Simulation summary

compound & space group & functional & formation energy from the elements [eV atom⁻¹] & measured \\
\hline
TiNiBe$_2$ & Fm$\bar{3}$m, cubic & r2SCAN meta-GGA & -0.29 & - \\
antifluorite Li$_2$Se & Fm$\bar{3}$m, cubic & DFT (PBEsol) & -1.26 & formation enthalpy = -1.528 eV/atom (calorimetry) \\
KGaSnO4 & Pna21 & r2SCAN meta-GGA & -1.84 & - \\
ScNbAs$_2$ & P6$_3$/mmc, hexagonal & r2SCAN meta-GGA & -1.10 & - \\